First-principles data

compound & symmetry & case & observed & method & remark & result \\
\hline
ZnAl2TiN4 & Pc & - & - & DFT (r2SCAN) & - & incompressibility 192 GPa \\
SrMn2P2O8 & R-3 & temperature: 300 K & - & r2SCAN+U & - & cubic anharmonic force as a percentage of the harmonic force at classical thermal displacements 14; % of heat-carrying phonon scattering from 4ph processes 21; percentage contribution of tunneling to thermal conductivity 26 \\
PdNi4 & Immm & - & - & DFT (r2SCAN) & - & number of electrons in occupied 3d states per Ni atom 8.8; occupied Ni 3d band center relative to the Fermi level -2.28 eV; number of electrons in occupied 4d states per Pd atom 9.3; occupied Pd 4d band center relative to the Fermi level -3.56 eV \\
BSiAsN4 & R3 & - & - & PET-OMat-S (machine-learned potential) & - & elastic stiffness constant C44 33.56 GPa; ν_H 0.316 \\
GaAlY6N2 & Fm-3m & +4.5% shear deformation between [110] and [001] & - & DFT (PBEsol) & - & lowest zone-center optical phonon frequency (negative if imaginary) 42.70 cm-1 \\
SnRhNi2 & C2/m & - & - & DFT (r2SCAN) & - & magnetic polarization J 0.20 T; P(E_F) -52 % \\
SnIn3Ni4Zr4Li3 & R3m & temperature: 300, mass of: Zr, mass: 178.5 & - & Boltzmann equation in r2SCAN, with Zr's mass set to 178.5 & - & share of κ_lat due to interband phonon tunnelling at 300 K (r2SCAN, Boltzmann equation, mass substitution on one element) 1.98 %; relative weight of four-phonon processes in the scattering of heat-conducting phonons at 300 K after changing the mass of one atomic species (r2SCAN Boltzmann transport) 4.6 %; Λ_50 at 300 K (phonon BTE, r2SCAN, mass of one element changed) 56.8 nm; κ_ph,a (300 K, r2SCAN BTE, modified mass for one atomic species) 7.44 W/(m·K); phonon thermal conductivity along the b axis at T = 300 K from r²SCAN Boltzmann transport calculations with the mass of one atomic species modified 7.44 W/(m·K); κ_ph ∥ c (300 K, phonon BTE, DFT-r2SCAN, modified mass for one element) 7.90 W/(m·K) \\
Ca2EuCu2O4Cl2 & I4/mmm & - & - & r2SCAN+U & - & ħω_p 1.53 eV; r.m.s. Fermi speed 1.24 ×10⁵ m/s; ρ_0λ product 66.9 ×10⁻¹⁶ Ω m²; ω_p,min 0.07 eV; plasma frequency along the direction where it is highest 1.87 eV; resistivity–mean free path product along the best axis 44.9 ×10⁻¹⁶ Ω m² \\
Sn2TlKF6 & C2/c & - & - & DFT (r2SCAN) & - & energy above the hull (EAH) 42 meV/atom; E_coh 3.91 eV atom⁻¹; mass density 4.88 g/cm^3; ΔE_f with SOC -2.410 eV atom⁻¹ \\
half-Heusler TbNiSb & F-43m & - & - & hybrid DFT (HSE06) & - & undoped Seebeck coefficient α at 300 K (scattering rate ∝ DOS) 676 μV K⁻¹; undoped Seebeck coefficient α at 600 K (scattering rate ∝ DOS) 342 μV K⁻¹; undoped Seebeck coefficient α at 900 K (scattering rate ∝ DOS) 226 μV K⁻¹ \\
Sn6Au3Rh & P21/c & - & - & DFT (r2SCAN) & - & average Rh Bader charge -0.76 e; average Au Bader charge -0.81 e; average Sn Bader charge 0.53 e \\
Ni2SiO4 & Fd-3m & - & C11 = 366 GPa (spinel, single crystal, 298 K), C12 = 155 GPa (single crystal, 293 K, Brillouin spectroscopy), C44 = 106 GPa (single crystal, 293 K, Brillouin spectroscopy) & r2SCAN+U & - & single-crystal elastic constant C11 373 GPa; single-crystal elastic constant C12 150 GPa; single-crystal elastic constant C44 109 GPa \\
SmTl9Te6 & I4/m & (110)-oriented surface & - & r2SCAN+rVV10 & - & γ_surf 0.32 J/m^2 \\
C20H18I2N2O6Pd & P-1 & - & - & r2SCAN+rVV10 & - & number of electrons in occupied 2p states per C atom 2.6; barycentre of the filled part of the C 2p band referenced to the valence band edge E_v -5.37 eV; number of electrons in occupied 2p states per O atom 4.5; barycentre of the filled part of the O 2p band referenced to the valence band edge E_v -4.27 eV; number of electrons in occupied 5p states per I atom 5.4; barycentre of the filled part of the I 5p band referenced to the valence band edge E_v -0.94 eV \\
Rb3AuGe4 & Pmmn & - & - & DFT (r2SCAN) & - & incompressibility 20 GPa \\
film of cubic Pt(100) on cubic NaI(100) & - & - & - & r2SCAN+rVV10 with HSE06 band edges & this method failed a lab check: a barrier's change between two metals on one substrate & Schottky barrier Φ_n 1.78 eV; Schottky barrier Φ_p 2.69 eV \\
Sn2Sr6ON & Fm-3m & - & - & r2SCAN+rVV10 & - & volume-specific absorption cross-section σ_abs/V of a small sphere in H₂O (400–700 nm) 7.5 μm²/μm³; volume-specific absorption cross-section σ_abs/V of a small sphere in H₂O (700–1350 nm) 8.0 μm²/μm³ \\
Ir6Ga5Al & Immm & - & - & DFT (r2SCAN) & - & unscreened Drude plasma energy 4.74 eV; smallest principal value of unscreened ħω_p 4.64 eV; lowest volume plasmon energy E_p 19.88 eV; solar absorptance of an opaque sample 47 %; visible transmittance T_vis at a film thickness of 10 nm 30 %; hyperbolic bandwidth 0.00 eV \\
ScAgGeS4 & I-4 & - & - & PET-OMAD-S (machine-learned potential) & - & polycrystalline shear modulus in the Voigt-Reuss-Hill approximation 5.45 GPa; VRH Young's modulus 15.38 GPa; elastic stiffness constant C11 37.16 GPa; elastic stiffness constant C12 19.00 GPa; elastic stiffness constant C13 30.05 GPa; elastic stiffness constant C33 35.78 GPa \\
SnPb4Te5 & R-3m & under biaxial strain of -3% in the (0001) plane & - & DFT (PBEsol) & - & lowest zone-center optical phonon frequency (negative if imaginary) 33.89 cm-1 \\
Ba2Ca2As2O & I4/mmm & - & - & r2SCAN with spin–orbit coupling & The undoped crystal's own electrons and holes change the coefficient by 10 μV/K or more up to 10¹⁸ per cm³ at 900 K, and the second set's often at heavier doping and lower temperature too. Those values hang on the gap, and on giving electrons and holes the same relaxation time. r2SCAN usually makes a gap too narrow. HSE06 gives these bands a gap of 0.97 eV & undoped Seebeck coefficient α at 600 K (scattering rate ∝ DOS) -225 μV K⁻¹; undoped Seebeck coefficient α at 900 K (scattering rate ∝ DOS) -203 μV K⁻¹ \\
WMoNaCs3O8 & P3m1 & - & - & PET-OMat-S (machine-learned potential) & without LO-TO splitting & highest-frequency Γ mode without LO–TO splitting 878 cm-1 \\
ScNi2ErO5 & P-1 & - & - & r2SCAN+U & 4f moments left out & energetic preference for ferromagnetism over the lowest-lying alternative ordering -59 meV per magnetic atom \\
Ti3ZrHf8N4 & C2/m & - & - & PET-MAD-S 1.6 (machine-learned potential) & - & incompressibility 140 GPa \\
GeS & P4/m & - & - & r2SCAN+rVV10 shifted to the HSE06 gap & - & computed optical absorption onset relative to E_g 0.59 eV; photon energy at which the direct absorption coefficient reaches 10 μm⁻¹ 2.56 eV; direct-transition absorption coefficient α(589 nm) 0.34 per μm; ideal solar conversion efficiency of a 0.5 micron thick PV cell without phonon-assisted absorption 13.6 % \\
MgSc2SiC & P4/mmm & - & - & DFT (r2SCAN) & - & ⟨ε_2^inter⟩ (800–2500 nm) 15 \\
PbZnTe2 & I-42d & - & - & GW (G0W0 from r2SCAN) & - & computed minimum direct band gap 1.684 eV \\
cubic Lu2O3(110)/cubic Ag(110) & - & - & - & r2SCAN+rVV10 & an idealized interface; this method failed its lab check & inverse interfacial capacitance density in the static limit 0.9 m²/F; EOT increase with ions allowed to relax 0.3 Å \\
Al4Pd2Sr3 & C2/m & - & - & DFT (r2SCAN) & - & lightness (L*) 82; CIELAB red-green coordinate a* 0.00; CIELAB b* (+ yellow, − blue) 6; CIE 1976 a,b chroma 6 \\
Sr2ScSbO6 & C2/m & - & - & hybrid DFT (HSE06) & - & electronic dielectric constant 3.72; real part of the refractive index 1.93; optical anisotropy Δn 0.012; below-gap reflectance 0.100; α_e 14.8 Å³ per formula unit \\
ScCuSrTe3 & Cmcm & - & - & hybrid DFT (HSE06) & - & computed direct band gap 1.22 eV \\
HfO2–Ca3Y interface & - & - & - & r2SCAN with HSE06 band edges & a learned potential made the glass; doubtful & Schottky barrier Φ_p 4.63 eV \\